Laboratory data

formula	cell volume (experimental) [Å³]
BaZn2Sn2 (P4/nmm, 10 atoms per cell, diffraction)	249
HoNi2P2 (I4/mmm, 10 atoms per cell, diffraction)	138
LiBr (Fm-3m, 8 atoms per cell, diffraction)	166
NdPO4 (P21/c, Z = 4, diffraction)	291
BaBe2Si2O7 (Pnma, Z = 4, diffraction)	538
Bi2O3 (β, P-421c, 20 atoms per cell, metastable phase)	338
K2Ge2Se5 (P21/m, Z = 4, diffraction)	1160
Pb (fcc, Fm-3m, 4 atoms per cell, 298 K)	118
LiSm2IrO6 (P21/c, 20 atoms per cell, diffraction)	236
EuFeO3 (Pnma, 20 atoms per cell, diffraction)	231
Pr2Hf2O7 (cubic pyrochlore, Fd-3m, 88 atoms per cell, 1.5 K, neutron powder diffraction)	1210
C10H7N3 (P-1, Z = 2, 293 K, diffraction)	422